{"compound": "cubic Ba2 O6 Ti1 Zr1", "space_group": "Fm-3m", "system": "uniaxially strained by +0.5% along [110]", "method": "rigid-ion Morse (force field)", "E_strain [meV atom⁻¹]": 0.252, "applied uniaxial stress (σ > 0 for tension) [GPa]": 1.175}
{"compound": "orthorhombic K1 Nb2 Se4", "space_group": "Pmm2", "method": "r2SCAN+rVV10", "magnetic moment [μB per atom]": 0.09}
{"compound": "tetragonal Fe2 Hg1 Se2", "space_group": "I4/mmm", "method": "PBEsol", "maximum local magnetic moment [Bohr magnetons]": 1.12, "μ_0M_s [T]": 0.00, "abs(P(EF)) [%]": 0.0, "energy by which FM order is favored over the best competing order [meV per magnetic atom]": -29}
{"compound": "tetragonal Hf1 Ir1 Sn4", "space_group": "P4/nbm", "method": "r²SCAN", "hyperbolic window width ΔE [eV]": 0.00, "C* (CIE L*C*h)": 2, "color coordinate L*": 76, "redness (a*)": -1, "CIELAB yellow-blue coordinate b*": 1, "minimum plasma energy over polarizations [eV]": 2.97}
{"compound": "roquesite (copper indium sulfide)", "method": "PBEsol", "G_Hill [GPa]": 26.55, "polycrystalline Young's modulus (Hill) [GPa]": 71.31, "C11 [GPa]": 96.17, "C12 [GPa]": 64.70, "C13 [GPa]": 65.74, "C33 [GPa]": 97.12}
{"compound": "rhombohedral B2 Hf1 O6 Zn1", "space_group": "R-3", "method": "PBEsol, at 300 K with vibrations", "atomic volume at 300 K with phonon contributions (PBEsol) [Å^3/atom]": 9.90}
{"compound": "cubic Mo2 Ta1 W1", "space_group": "Fm-3m", "method": "PET-MAD-S 1.6 (machine-learned potential)", "atomic volume [Å^3/atom]": 16.3}
{"compound": "trigonal As2 Ti1 V1", "space_group": "P-3m1", "method": "r²SCAN", "magnetic moment [μB per atom]": 0.00}
{"compound": "orthorhombic Ag2 Ge1 Hg1 Se4", "space_group": "Pmn21", "method": "r2SCAN+D4", "density [g/cm3]": 6.38, "decomposition energy (negative if stable) [meV atom⁻¹]": 9}
{"compound": "Br3 Cl2 Cr2 I1", "system": "sheet", "method": "LDA", "mh* (harmonic average over directions) [mₑ]": 3.626, "maximum local spin moment [Bohr magnetons]": 3.156}
{"compound": "(110) chalcopyrite silver gallium sulfide surface", "system": "t_film = 6.0 Å", "method": "LDA", "remark": "doubtful: it includes the strain energy of another functional's geometry", "surface energy σ [J/m²]": 0.57}
{"compound": "Ca2SiB2O7", "space_group": "P-421m", "method": "r2SCAN+rVV10", "magnetic moment [μB per atom]": 0.00}
{"compound": "Sc2Ti2O7", "space_group": "C2/m", "method": "r²SCAN", "magnetic moment [μB per atom]": 0.00}
{"compound": "hexagonal Ca1 In2 P2", "space_group": "P-6m2", "system": "without spin polarization", "method": "r²SCAN", "density [g/cm3]": 4.39, "energy of cohesion [eV atom⁻¹]": 3.45}
{"compound": "cubic Lu1 Sn1 Zn1", "space_group": "F-43m", "method": "LDA", "lowest zone-center optical phonon frequency (negative if imaginary) [cm⁻¹]": 137.9}
{"compound": "Pb4SSe2Te", "space_group": "Cm", "system": "sheet, 1 layer", "method": "rev-vdW-DF2", "cleaving energy [J/m²]": 0.43}
{"compound": "Ge3Sn", "space_group": "P3m1", "method": "PBEsol0", "remark": "doubtful: the step to a band edge, which was taken from another method's bands, may not hold here", "calculated energy band gap [eV]": 0.47}
{"compound": "monoclinic I1 Na1 O8 Pt2", "space_group": "C2/m", "method": "r²SCAN", "density [g/cm3]": 7.20, "decomposition energy (negative if stable) [meV atom⁻¹]": 182, "energy of cohesion [eV atom⁻¹]": 3.57, "N(EF) [per eV per atom]": 0.28}
{"compound": "ScAlSi", "space_group": "Cmcm", "method": "r²SCAN", "calculated energy band gap [eV]": 0.00}
{"compound": "hexagonal As1 Pd1 Y1", "space_group": "P63mc", "method": "r²SCAN", "density [g/cm3]": 7.51, "energy of cohesion [eV atom⁻¹]": 4.99, "N(EF) [per eV per atom]": 0.121}
{"compound": "orthorhombic Al1 In2 N3", "space_group": "Cmc21", "method": "r2SCAN+rVV10", "atomic volume [Å^3/atom]": 13.6}
{"compound": "orthorhombic CdI2 (cadmium iodide)", "space_group": "Pnma", "method": "r2SCAN+rVV10", "modulus of elasticity in shear [GPa]": 9.5, "Young's modulus E [GPa]": 25, "observed": "CdI2 (CdI2 type, P-3m1): shear modulus 8.51 GPa (298 K, Hill average of single-crystal elastic constants, Brillouin scattering)"}
{"compound": "(100) monoclinic ordered Mg0.6Zn0.4O surface", "space_group": "C2/m", "system": "t_film = 4.3 Å", "method": "PBE", "remark": "doubtful: the gap is so narrow that the bands may be crossed or inverted", "calculated minimum direct band gap [eV]": 0.098}
{"compound": "K3AuO", "space_group": "Pm-3m", "method": "rev-vdW-DF2", "atomic volume [Å^3/atom]": 28.5, "observed": "volume 28.78 Å³/atom (diffraction)"}